First-principles data

1. ScPSe (space group I4/mmm): PET-OMat-S (machine-learned potential) cell volume per atom 18.3 Å3/atom
2. BiIn$_{2}$GaSe$_{6}$ (space group C2/c): r2SCAN+rVV10 cell volume per atom 28.8 Å3/atom
3. Sc4Sb2PSe (space group P4/mmm): r2SCAN+SOC cell volume per atom 22.6 Å3/atom
4. SrPtO3 (space group Cmcm): DFT (r2SCAN) cell volume per atom 12.5 Å3/atom
5. WCr2Ga (space group P4/mmm): DFT (r2SCAN) cell volume per atom 13.7 Å3/atom
6. Ba$_{3}$Pt$_{2}$ScO$_{9}$ (space group P-3m1): DFT (r2SCAN) cell volume per atom 13.5 Å3/atom
7. CmIBr2 (space group C2/m): r2SCAN+rVV10 cell volume per atom 39.2 Å3/atom
8. TlNb$_{3}$O$_{8}$ (space group C2/m): r2SCAN+rVV10 cell volume per atom 15.3 Å3/atom
9. Pb5(PO4)3F (space group P63/m): DFT (r2SCAN) cell volume per atom 15.0 Å3/atom
10. Hf$_{2}$MoIn (space group P4/mmm): hybrid DFT (HSE06) cell volume per atom 20.1 Å3/atom
11. Ag$_{2}$HgGeSe$_{4}$ (space group I-42m): DFT (PBEsol) cell volume per atom 21.6 Å3/atom
12. HgZnSSe (space group R3m), -0.5% equibiaxial strain in (0001): optPBE-vdW cell volume per atom 25.4 Å3/atom
13. In$_{7}$Sn$_{3}$ (space group C2/m): DFT (r2SCAN) cell volume per atom 28.0 Å3/atom
14. zinc germanium diphosphide (ZnGeP$_{2}$) (space group R3m): MACE-MPA-0 (machine-learned potential) cell volume per atom 20.6 Å3/atom; vs observed: ZnGeP2 (I-42d): volume = 20.05 Å³/atom (diffraction)
15. RbNaPbO$_{3}$ (space group C2/c): DFT (r2SCAN) cell volume per atom 17.3 Å3/atom
16. Fr$_{4}$BiSbCl$_{12}$ (space group P4/mmm): r2SCAN+rVV10 cell volume per atom 32.2 Å3/atom